formula  symmetry  case  method  remark  result  lab value
CaMnAsH  P4/nmm  -  GGA-PBEsol  -  lattice constant a 3.787 Å; lattice constant c 8.148 Å; density 4.857 g/cm³; mean distance to the nearest neighbour 2.312 Å; mean distance from As to its 4 nearest neighbours 2.382 Å  -
Mn2O(PO4)2  Pnma  -  r2SCAN+U  -  volume 12 Å³/atom  -
Hf2GeTiO8  Cmm2  lattice parameters set to Hf2ZrTiO8 values  GGA-PBEsol  doubtful: two programs disagree under PBEsol  lowest optical phonon at the zone centre (negative if imaginary) -48.67 cm⁻¹  -
C7H5BF2O3  P21/c  -  r2SCAN+rVV10  -  energy above hull 339 meV/atom; cohesive energy 5.28 eV/atom; density 1.76 g/cm³  -
CoPdSb4  P2/m  -  r²SCAN  -  mean Bader basin volume (Co) 13.6 Å³; mean Bader basin volume (Pd) 19.7 Å³; mean Bader basin volume (Sb) 24.6 Å³  -
C16H12I2  R-3m  -  r2SCAN+rVV10  -  field gradient Vzz (I) 94.0 ×10²¹ V/m²; field gradient's asymmetry (I) 0.00; quadrupole coupling size (I) 1564 MHz; highest NQR line (I) 469 MHz  -
In2SnSi3O11  P1  -  r2SCAN+rVV10  -  theoretical smallest direct gap 2.836 eV  -
NbVWMo2  P21/m  -  r²SCAN  metallic, and in good metals electrons carry most of the heat  bulk over shear modulus 2.70; longitudinal sound speed 5.76 km/s; transverse sound speed 2.87 km/s; mean sound speed 3.22 km/s; Debye temperature 384 K; minimum lattice thermal conductivity 1.0 W/(m K)  -
InNbF6  Fm-3m  -  r²SCAN  -  volume 25 Å³/atom  -
Ga4B2As3Sb3  P3m1  (0001) biaxial strain, ε = +1.5%  MACE-MPA-0 (machine-learned potential)  -  lowest optical phonon at the zone centre (negative if imaginary) 29.12 cm⁻¹  -
ThCrB4  Pbam  -  r²SCAN  -  bulk modulus 214 GPa  -
PbVO3Cl  Pnma  -  HSEsol  -  theoretical band gap 3.2 eV  band gap 2.25 eV (powder, diffuse reflectance)